Calculated properties

NaCl-type sodium iodide (NaI) by DFT (PBEsol) → mean linear expansion coefficient α at room temperature 42.58 ppm/K, heat-capacity-weighted average of the mode Grüneisen parameters at room temperature 1.769, isobaric heat capacity at room temperature 52.28 J/(mol K), S(298.15 K) 97.84 J/(mol K) [experiment: linear thermal expansion coefficient 47 10⁻⁶/K (NaCl type), Grüneisen parameter 1.9 (298.15 K, thermodynamic), heat capacity 50 J/(mol K) (291 K), standard entropy 98.5 J/(mol K) (298 K)]
cubic ZnLa (Pm3̄m) by DFT (PBEsol) → mean linear expansion coefficient α at room temperature 11.26 ppm/K, isobaric heat capacity at room temperature 50.94 J/(mol K), S(298.15 K) 95.90 J/(mol K)
molybdenum (Mo) by PET-OMAD-S (machine-learned potential) → mean linear expansion coefficient α at room temperature 5.530 ppm/K, heat-capacity-weighted average of the mode Grüneisen parameters at room temperature 1.703, isobaric heat capacity at room temperature 23.45 J/(mol K), S(298.15 K) 29.19 J/(mol K) [experiment: linear thermal expansion coefficient 5 10⁻⁶/K (bcc, 273 to 373 K), Grüneisen parameter 1.45 (295 K, from tabulated expansion), heat capacity 24.06 J/(mol K) (298 K), standard entropy 28.56 J/(mol K) (298 K)]
rhodium metal (Rh) by PET-OMAD-S (machine-learned potential) → mean linear expansion coefficient α at room temperature 8.266 ppm/K, heat-capacity-weighted average of the mode Grüneisen parameters at room temperature 2.365, isobaric heat capacity at room temperature 23.80 J/(mol K), S(298.15 K) 29.80 J/(mol K) [experiment: linear thermal expansion coefficient 8.5 10⁻⁶/K (electrodeposit), Grüneisen parameter 2.32 (298 K, thermal expansion), heat capacity 24.98 J/(mol K) (fcc), standard entropy 31.5 J/(mol K) (298 K)]